Calculated properties

| Formula | Space group | System | Method | Remark | Result | experiment |
|---|---|---|---|---|---|---|
| Sc3Fe2Si3 | Cmcm | - | PBEsol+DMFT at 600 K with a fixed double counting, paramagnetic | - | paramagnetic DMFT band gap 0.0 eV; DFT+DMFT mass enhancement factor 1.29; Sommerfeld coefficient γ per formula unit from DMFT 12.2 mJ/(mol K²); largest equal-time local moment ⟨m_z²⟩^(1/2) from dynamical mean-field theory (DMFT) 1.79 μ_B; largest persistent on-site moment along one axis in the paramagnetic DMFT solution 0.35 μ_B | - |
| Mg3AgZn | Pmmn | - | r2SCAN | - | average QTAIM atomic volume of Mg 8.0 Å3; average QTAIM atomic volume of Ag 38.7 Å3; average QTAIM atomic volume of Zn 35.1 Å3 | - |
| ScAl7N8 | P3m1 | - | r2SCAN | - | optical permittivity ε_opt 4.52; frequency of the lowest-lying optic mode at the zone centre 202 cm-1; maximum zone-center phonon frequency with LO-TO splitting 894 cm-1; average frequency of the IR-active modes 612 cm-1 | - |
| Sr4IrO6 | R-3c | - | r2SCAN | - | αa (300 K) 12.3 ×10⁻⁶ K⁻¹; b-axis CTE at 300 K 12.3 ×10⁻⁶ K⁻¹; αc(300 K) 12.9 ×10⁻⁶ K⁻¹ | - |
| Ti2MoFe | P4/mmm | - | r2SCAN | - | Fermi-level density of states 1.06 per eV per atom | - |
| Sr2NiPd4Sn3 | P-4m2 | - | r2SCAN | - | magnitude of the Ni spin magnetic moment with spin-orbit coupling 0.70 μ_B | - |
| PbFCl-type LaSeF | P4/nmm | - | r2SCAN | - | formation energy per atom -3.4 eV/atom | - |
| Ca2NH | Fd-3m | - | HSE06 | - | calculated Eg^dir 2.47 eV; calculated band gap including spin-orbit coupling 2.44 eV | - |
| In3SbS6 | P21/m | - | PBEsol | - | volume per atom 23 Å^3/atom | - |
| ordered In0.2Al0.8As0.8Sb0.2 | R3m | on the lattice of InAl4P4Sb | r2SCAN | - | lowest q = 0 optical phonon frequency ν_opt (minus sign if imaginary) 31.54 cm-1 | - |
| ordered Rb0.5Cs0.5ZnAs | P-3m1 | - | PBEsol | - | lowest q = 0 optical phonon frequency ν_opt (minus sign if imaginary) 43.12 cm-1 | - |
| Al0.5625Ga0.4375P0.6875Sb0.3125/Si0.09375Ge0.90625 on Ge(110) | - | - | HSE06 + SOC | this method failed a lab check: barrier for electrons | conduction band lineup (second layer measured from the first layer) -0.102 eV | - |
| ordered K0.5Na0.5AsO3 | C2/c | - | r²SCAN shifted to the HSE06 gap | - | direct absorption edge (α = 1 μm⁻¹) 5.41 eV; calculated E_onset − Eg 0.44 eV; direct absorption edge (α = 10 μm⁻¹) 6.15 eV; coefficient of direct absorption for 589 nm light 0.00 per μm; maximum theoretical PV efficiency for a 0.5-micrometer-thick absorber (direct absorption only) 0.0 % | - |
| cubic InP(100) grown on cubic LaP(100) | - | - | r²SCAN+rVV10 | - | work of interfacial separation 1.51 J m⁻²; closest atomic contact across the interface 2.16 Å; interface dipole (ID) 2.39 eV | - |
| Y2Cu2Te | P-6m2 | - | HSE06 | - | density of states within about 0.2 eV of the Fermi energy 0.533 states/eV per atom | - |
| TiCrC2 | P63/mmc | - | r2SCAN | - | volume per atom 9 Å^3/atom | - |
| Sc3CoPd2Ag3Zn3 | Imm2 | - | HSE06 | - | calculated E_gap 0.0 eV | - |
| Pd5PbSb | P4/mmm | - | r2SCAN | - | Fermi-level DOS including spin-orbit effects 0.40 per eV per atom | - |
| Na2SO4-V | - | - | r²SCAN+D3 | - | a 5.818 Å; b 9.634 Å; lattice constant c 12.203 Å | a = 5.868, b = 9.829, c = 12.302 Å (diffraction, on the paper's own axes) |
| Fe2SnSb2 | C2/c | - | r2SCAN | - | largest on-site spin moment (sphere-integrated) 2.50 μ_B; energy by which the best altermagnetic configuration is favored over the best non-altermagnetic one -122 meV per magnetic atom | - |
| FePdSe4 | C2/m | - | r²SCAN+rVV10 | metallic, and in good metals electrons carry most of the heat | Pugh's ductility index (B/G) 2.22; P-wave velocity VP 3.56 km/s; sound velocity vT (shear mode) 1.89 km/s; average elastic wave velocity vm 2.11 km/s; Debye temperature (ΘD) 233 K; amorphous limit of the lattice thermal conductivity 0.56 W/m-K | - |
| SrBaO4 | C2/m | - | r²SCAN+D3(BJ)-ATM | without LO-TO splitting | ω_max(Γ) 919 cm-1 | - |
| MgTa3S6 | P6322 | - | HSE06 | - | calculated E_gap 0.0 eV | - |
| Al0.5Ga0.5As0.3125P0.6875/GaAs heterostructure, coherently strained to (001)-oriented GaAs | - | - | HSE06 + SOC | - | conduction band lineup (second layer measured from the first layer) -0.037 eV; valence band lineup (first layer measured from the second layer) -0.484 eV; calculated band gap Eg of the first layer 1.825 eV; calculated band gap Eg of the second layer 1.304 eV | - |